Computed values

- Ir2MoO6 (P42/mnm): r²SCAN+U maximum on-site magnetic moment 1.00 Bohr magnetons, spontaneous magnetization 0.00 T, magnitude of the spin polarization at the Fermi level 0.00 %, E(lowest non-FM order) − E(FM) -16 meV per magnetic atom
- V3O5 (P2/c, monoclinic): r²SCAN+U maximum on-site magnetic moment 1.53 Bohr magnetons, spontaneous magnetization 0.71 T, E(lowest non-FM order) − E(FM) 9 meV per magnetic atom; vs measured: ordered moment = 0.67 μB (for V, 1.5 K, neutron powder diffraction)